{"compound": "KGeON", "space_group": "Pca2_1", "system": "n-type carriers", "method": "r2SCAN+SOC", "thermopower at 900 K for a doping level of 1e+18 cm⁻³ [uV/K]": -511, "thermopower at 900 K for a doping level of 1e+19 cm⁻³ [uV/K]": -315, "thermopower at 900 K for a doping level of 1e+20 cm⁻³ [uV/K]": -139}
{"compound": "MgCd3SeTe3", "space_group": "Pmm2", "system": "+1% [010] uniaxial strain", "method": "r2SCAN", "unit cell dimension a [Å]": 4.596, "unit-cell parameter b [Å]": 4.559, "unit cell dimension c [Å]": 12.63, "D_calc [g/cm^3]": 5.165, "mean nearest-neighbor separation [Å]": 2.757, "shortest Cd–neighbor distance in the first coordination shell [Å]": 2.703}
{"compound": "CuZn(SO4)2", "space_group": "C2/m", "method": "HSE06", "calculated band-gap energy [eV]": 3.40}
{"compound": "Ce2PtP2O", "space_group": "C2/m", "method": "r2SCAN", "magnetic moment per atom [μ_B/atom]": 0.00}
{"compound": "Co2IrO6", "space_group": "P4_2/mnm", "method": "HSE06", "largest unsigned sphere-projected magnetic moment among iridium sites [μ_B]": 0.31, "largest unsigned sphere-projected magnetic moment among oxygen sites [μ_B]": 0.17}
{"compound": "PbRhF6", "space_group": "R-3", "method": "PBEsol", "remark": "without LO-TO splitting", "highest-frequency Γ mode without LO–TO splitting [cm-1]": 557}
{"compound": "Sc5RuRh4", "space_group": "P4/mmm", "method": "r2SCAN", "EFG V_zz (Ru) [×10²¹ V/m²]": 3.27, "quadrupole asymmetry parameter for ruthenium": 0.00, "Ru NQCC (absolute value) [MHz]": 36.3, "position of the highest-frequency peak in the ruthenium NQR spectrum [MHz]": 10.9}
{"compound": "In3GaAlSb5", "space_group": "Cm", "system": "4 GPa", "method": "HSE06", "calculated E_g^dir [eV]": 1.155}
{"compound": "scheelite-type KTcO4", "space_group": "I41/a", "expt.": "volume 16.99 Å³/atom (diffraction)", "method": "LDA", "cell volume per atom [Å³/atom]": 15.3}
{"compound": "Ba3ZrTi2O9", "space_group": "Amm2", "system": "under biaxial strain of -1% in the (001) plane", "method": "GW (G₀W₀@r2SCAN)", "calculated band-gap energy [eV]": 3.68}
{"compound": "Sr3AlAs3", "space_group": "Cmce", "system": "magnesium substitutional on aluminum", "method": "HSE06", "remark": "further charges may be stable", "acceptor ionization energy (0/-1) [eV]": 0.10, "(0/-1) charge transition level below the CBM [eV]": 1.49}
{"compound": "tetragonal LaCuOSe(100) deposited on tetragonal BaTe3(100)", "method": "r2SCAN+rVV10 with HSE06 band edges", "valence band discontinuity ΔE_v (positive if higher in LaCuOSe) [eV]": 0.63, "conduction band discontinuity ΔE_c (positive if higher in LaCuOSe) [eV]": 1.87}
{"compound": "bilayer with PtSe2 on top of WSi2N4", "method": "r2SCAN+rVV10", "adhesion energy [meV Å⁻²]": 16.88, "interlayer distance d [Å]": 3.416, "interface dipole energy [eV]": 0.171}
{"compound": "RbPbMn2I8", "space_group": "P-3", "method": "r2SCAN+U+rVV10", "magnetic moment at the Pb site [μ_B]": -0.03, "magnetic moment at the Mn site [μ_B]": 4.44}
{"compound": "CdSbS2Cl", "space_group": "Pnma", "system": "Fe on Sb's site, in the growth that favours it most", "method": "r2SCAN with HSE06 band edges", "remark": "further charges may be stable", "E_form at the VBM (q = +2) [eV]": 0.68, "E_form at the VBM (q = +1) [eV]": 0.87, "E_form at the VBM (q = 0) [eV]": 1.09, "E_form at the VBM (q = -1) [eV]": 2.36, "E_form at the VBM (q = -2) [eV]": 4.93}
{"compound": "GaAl3As4", "space_group": "P3m1", "method": "PBEsol", "min. optical phonon freq. at Γ (imag. as negative) [cm-1]": 51.60}